In₂Cu₂Ni₂ZrHf in P-4m2
functional: r²SCAN
remark: metallic, and in good metals electrons carry most of the heat
bulk/shear modulus ratio: 2.46
longitudinal elastic wave velocity (vl): 4.77 km s⁻¹
transverse wave speed cT: 2.45 km s⁻¹
Debye-averaged speed of sound: 2.74 km s⁻¹
Debye temperature θD: 326 K
minimum lattice contribution to the thermal conductivity: 0.86 W/m-K

W₆LiCCl₁₈ in P1
functional: r2SCAN+U
bulk/shear modulus ratio: 1.47
longitudinal elastic wave velocity (vl): 2.25 km s⁻¹
transverse wave speed cT: 1.34 km s⁻¹
Debye-averaged speed of sound: 1.48 km s⁻¹
Debye temperature θD: 152 K
minimum lattice contribution to the thermal conductivity: 0.32 W/m-K

BiZr₂Ca₂Sb in P4mm
functional: r2SCAN+rVV10
remark: metallic, and in good metals electrons carry most of the heat
bulk/shear modulus ratio: 1.69
longitudinal elastic wave velocity (vl): 4.32 km s⁻¹
transverse wave speed cT: 2.48 km s⁻¹
Debye-averaged speed of sound: 2.75 km s⁻¹
Debye temperature θD: 273 K
minimum lattice contribution to the thermal conductivity: 0.57 W/m-K

GaCuPt₂La in I-4m2
functional: r²SCAN
remark: metallic, and in good metals electrons carry most of the heat
bulk/shear modulus ratio: 6.58
longitudinal elastic wave velocity (vl): 3.63 km s⁻¹
transverse wave speed cT: 1.29 km s⁻¹
Debye-averaged speed of sound: 1.47 km s⁻¹
Debye temperature θD: 163 K
minimum lattice contribution to the thermal conductivity: 0.48 W/m-K

Al₅NbSc₆ in Immm
functional: r²SCAN
remark: metallic, and in good metals electrons carry most of the heat
bulk/shear modulus ratio: 1.78
longitudinal elastic wave velocity (vl): 6.52 km s⁻¹
transverse wave speed cT: 3.70 km s⁻¹
Debye-averaged speed of sound: 4.11 km s⁻¹
Debye temperature θD: 454 K
minimum lattice contribution to the thermal conductivity: 1.1 W/m-K

GaCu₂BS₄ in I-4
functional: r²SCAN
bulk/shear modulus ratio: 2.02
longitudinal elastic wave velocity (vl): 6.26 km s⁻¹
transverse wave speed cT: 3.42 km s⁻¹
Debye-averaged speed of sound: 3.82 km s⁻¹
Debye temperature θD: 449 K
minimum lattice contribution to the thermal conductivity: 1.1 W/m-K

inverse spinel Fe₂CuO₄ in Imma
functional: r2SCAN+U
bulk/shear modulus ratio: 2.74
longitudinal elastic wave velocity (vl): 7.08 km s⁻¹
transverse wave speed cT: 3.51 km s⁻¹
Debye-averaged speed of sound: 3.94 km s⁻¹
Debye temperature θD: 534 K
minimum lattice contribution to the thermal conductivity: 1.6 W/m-K

Mn₂BaP₂ in I4/mmm
functional: r²SCAN
bulk/shear modulus ratio: 1.51
longitudinal elastic wave velocity (vl): 4.62 km s⁻¹
transverse wave speed cT: 2.74 km s⁻¹
Debye-averaged speed of sound: 3.03 km s⁻¹
Debye temperature θD: 326 K
minimum lattice contribution to the thermal conductivity: 0.73 W/m-K
experimental value: Debye temperature 348 K (ThCr2Si2-type tetragonal, single crystal, calorimetric, low-temperature heat capacity)

AlRh₂Sc₆ in Immm
functional: r²SCAN
remark: metallic, and in good metals electrons carry most of the heat
bulk/shear modulus ratio: 2.44
longitudinal elastic wave velocity (vl): 5.36 km s⁻¹
transverse wave speed cT: 2.76 km s⁻¹
Debye-averaged speed of sound: 3.09 km s⁻¹
Debye temperature θD: 335 K
minimum lattice contribution to the thermal conductivity: 0.80 W/m-K

Y3Cu2In in P4/mmm
functional: r²SCAN
remark: metallic, and in good metals electrons carry most of the heat
bulk/shear modulus ratio: 2.04
longitudinal elastic wave velocity (vl): 4.32 km s⁻¹
transverse wave speed cT: 2.35 km s⁻¹
Debye-averaged speed of sound: 2.62 km s⁻¹
Debye temperature θD: 276 K
minimum lattice contribution to the thermal conductivity: 0.63 W/m-K

C2H8Cl3CuN in P-1
functional: r2SCAN+rVV10
bulk/shear modulus ratio: 1.91
longitudinal elastic wave velocity (vl): 3.45 km s⁻¹
transverse wave speed cT: 1.92 km s⁻¹
Debye-averaged speed of sound: 2.13 km s⁻¹
Debye temperature θD: 282 K
minimum lattice contribution to the thermal conductivity: 0.80 W/m-K

PdRhBa₂Ge in P4/nmm
functional: r²SCAN
remark: metallic, and in good metals electrons carry most of the heat
bulk/shear modulus ratio: 2.50
longitudinal elastic wave velocity (vl): 3.15 km s⁻¹
transverse wave speed cT: 1.61 km s⁻¹
Debye-averaged speed of sound: 1.80 km s⁻¹
Debye temperature θD: 174 K
minimum lattice contribution to the thermal conductivity: 0.37 W/m-K

V₂Te₂O₇F₂ in P-1
functional: r2SCAN+U+rVV10
bulk/shear modulus ratio: 1.33
longitudinal elastic wave velocity (vl): 4.46 km s⁻¹
transverse wave speed cT: 2.73 km s⁻¹
Debye-averaged speed of sound: 3.02 km s⁻¹
Debye temperature θD: 385 K
minimum lattice contribution to the thermal conductivity: 1.0 W/m-K

CaTeO3 in P21/c
functional: r²SCAN
bulk/shear modulus ratio: 1.44
longitudinal elastic wave velocity (vl): 3.65 km s⁻¹
transverse wave speed cT: 2.19 km s⁻¹
Debye-averaged speed of sound: 2.43 km s⁻¹
Debye temperature θD: 280 K
minimum lattice contribution to the thermal conductivity: 0.67 W/m-K

Pd₅Sr₂P₂ in P4/mmm
functional: r²SCAN
remark: metallic, and in good metals electrons carry most of the heat
bulk/shear modulus ratio: 2.47
longitudinal elastic wave velocity (vl): 4.44 km s⁻¹
transverse wave speed cT: 2.28 km s⁻¹
Debye-averaged speed of sound: 2.55 km s⁻¹
Debye temperature θD: 290 K
minimum lattice contribution to the thermal conductivity: 0.73 W/m-K

GaNiLa₂ in P2₁/m
functional: r²SCAN
remark: metallic, and in good metals electrons carry most of the heat
bulk/shear modulus ratio: 3.30
longitudinal elastic wave velocity (vl): 3.45 km s⁻¹
transverse wave speed cT: 1.60 km s⁻¹
Debye-averaged speed of sound: 1.81 km s⁻¹
Debye temperature θD: 184 K
minimum lattice contribution to the thermal conductivity: 0.43 W/m-K

Sn₂PdNiLa in P4/nmm
functional: r²SCAN
remark: metallic, and in good metals electrons carry most of the heat
bulk/shear modulus ratio: 3.16
longitudinal elastic wave velocity (vl): 4.13 km s⁻¹
transverse wave speed cT: 1.95 km s⁻¹
Debye-averaged speed of sound: 2.19 km s⁻¹
Debye temperature θD: 235 K
minimum lattice contribution to the thermal conductivity: 0.58 W/m-K

Y₄C₂BiS in P-6m2
functional: r²SCAN
remark: metallic, and in good metals electrons carry most of the heat
bulk/shear modulus ratio: 1.62
longitudinal elastic wave velocity (vl): 5.32 km s⁻¹
transverse wave speed cT: 3.10 km s⁻¹
Debye-averaged speed of sound: 3.44 km s⁻¹
Debye temperature θD: 371 K
minimum lattice contribution to the thermal conductivity: 0.84 W/m-K

CrRh5Ir2 in I4/mmm
functional: r²SCAN
remark: metallic, and in good metals electrons carry most of the heat
bulk/shear modulus ratio: 1.60
longitudinal elastic wave velocity (vl): 5.91 km s⁻¹
transverse wave speed cT: 3.45 km s⁻¹
Debye-averaged speed of sound: 3.83 km s⁻¹
Debye temperature θD: 475 K
minimum lattice contribution to the thermal conductivity: 1.2 W/m-K

ZnRb₂Si₂O₆ in C222₁
functional: r²SCAN
bulk/shear modulus ratio: 1.69
longitudinal elastic wave velocity (vl): 5.19 km s⁻¹
transverse wave speed cT: 2.98 km s⁻¹
Debye-averaged speed of sound: 3.31 km s⁻¹
Debye temperature θD: 399 K
minimum lattice contribution to the thermal conductivity: 1.0 W/m-K

RuHfTe in F-43m
functional: r²SCAN
bulk/shear modulus ratio: 2.35
longitudinal elastic wave velocity (vl): 4.72 km s⁻¹
transverse wave speed cT: 2.46 km s⁻¹
Debye-averaged speed of sound: 2.76 km s⁻¹
Debye temperature θD: 300 K
minimum lattice contribution to the thermal conductivity: 0.72 W/m-K

SnLa₃O in P-1
functional: r2SCAN+rVV10
remark: metallic, and in good metals electrons carry most of the heat
bulk/shear modulus ratio: 2.36
longitudinal elastic wave velocity (vl): 3.35 km s⁻¹
transverse wave speed cT: 1.74 km s⁻¹
Debye-averaged speed of sound: 1.95 km s⁻¹
Debye temperature θD: 188 K
minimum lattice contribution to the thermal conductivity: 0.40 W/m-K

Ag₂GeS₃ in Cc
functional: r²SCAN
bulk/shear modulus ratio: 4.01
longitudinal elastic wave velocity (vl): 3.93 km s⁻¹
transverse wave speed cT: 1.70 km s⁻¹
Debye-averaged speed of sound: 1.92 km s⁻¹
Debye temperature θD: 204 K
minimum lattice contribution to the thermal conductivity: 0.52 W/m-K

Cu2TeBr6 in R-3
functional: r2SCAN+rVV10
bulk/shear modulus ratio: 2.12
longitudinal elastic wave velocity (vl): 2.55 km s⁻¹
transverse wave speed cT: 1.37 km s⁻¹
Debye-averaged speed of sound: 1.53 km s⁻¹
Debye temperature θD: 151 K
minimum lattice contribution to the thermal conductivity: 0.32 W/m-K

Ti₆ON in P-31c
functional: r²SCAN
remark: metallic, and in good metals electrons carry most of the heat
bulk/shear modulus ratio: 1.61
longitudinal elastic wave velocity (vl): 7.89 km s⁻¹
transverse wave speed cT: 4.60 km s⁻¹
Debye-averaged speed of sound: 5.10 km s⁻¹
Debye temperature θD: 636 K
minimum lattice contribution to the thermal conductivity: 1.7 W/m-K

Sn₂In₂Se₅ in C2/m
functional: r2SCAN+rVV10
bulk/shear modulus ratio: 1.95
longitudinal elastic wave velocity (vl): 2.95 km s⁻¹
transverse wave speed cT: 1.63 km s⁻¹
Debye-averaged speed of sound: 1.82 km s⁻¹
Debye temperature θD: 176 K
minimum lattice contribution to the thermal conductivity: 0.37 W/m-K

RbC₄O₂N₂H₃S in C2/m
functional: r²SCAN
bulk/shear modulus ratio: 2.67
longitudinal elastic wave velocity (vl): 3.50 km s⁻¹
transverse wave speed cT: 1.75 km s⁻¹
Debye-averaged speed of sound: 1.96 km s⁻¹
Debye temperature θD: 249 K
minimum lattice contribution to the thermal conductivity: 0.71 W/m-K

Sc6Mg23 in Fm-3m
functional: r²SCAN
remark: metallic, and in good metals electrons carry most of the heat
bulk/shear modulus ratio: 1.88
longitudinal elastic wave velocity (vl): 6.05 km s⁻¹
transverse wave speed cT: 3.38 km s⁻¹
Debye-averaged speed of sound: 3.76 km s⁻¹
Debye temperature θD: 392 K
minimum lattice contribution to the thermal conductivity: 0.87 W/m-K

Pt₂HfScLa₂ in Ibam
functional: r²SCAN
remark: metallic, and in good metals electrons carry most of the heat
bulk/shear modulus ratio: 4.06
longitudinal elastic wave velocity (vl): 3.41 km s⁻¹
transverse wave speed cT: 1.47 km s⁻¹
Debye-averaged speed of sound: 1.66 km s⁻¹
Debye temperature θD: 169 K
minimum lattice contribution to the thermal conductivity: 0.41 W/m-K

Au₂Co₃Ta₂ in R-3m
functional: r²SCAN
remark: metallic, and in good metals electrons carry most of the heat
bulk/shear modulus ratio: 2.69
longitudinal elastic wave velocity (vl): 4.21 km s⁻¹
transverse wave speed cT: 2.10 km s⁻¹
Debye-averaged speed of sound: 2.36 km s⁻¹
Debye temperature θD: 284 K
minimum lattice contribution to the thermal conductivity: 0.77 W/m-K

Ru₂TbP₂ in I4/mmm
functional: r²SCAN
remark: metallic, and in good metals electrons carry most of the heat
bulk/shear modulus ratio: 1.60
longitudinal elastic wave velocity (vl): 5.93 km s⁻¹
transverse wave speed cT: 3.46 km s⁻¹
Debye-averaged speed of sound: 3.84 km s⁻¹
Debye temperature θD: 458 K
minimum lattice contribution to the thermal conductivity: 1.1 W/m-K

Ga₃PdSr₄ in Pmm2
functional: r²SCAN
remark: metallic, and in good metals electrons carry most of the heat
bulk/shear modulus ratio: 1.94
longitudinal elastic wave velocity (vl): 3.52 km s⁻¹
transverse wave speed cT: 1.95 km s⁻¹
Debye-averaged speed of sound: 2.17 km s⁻¹
Debye temperature θD: 207 K
minimum lattice contribution to the thermal conductivity: 0.42 W/m-K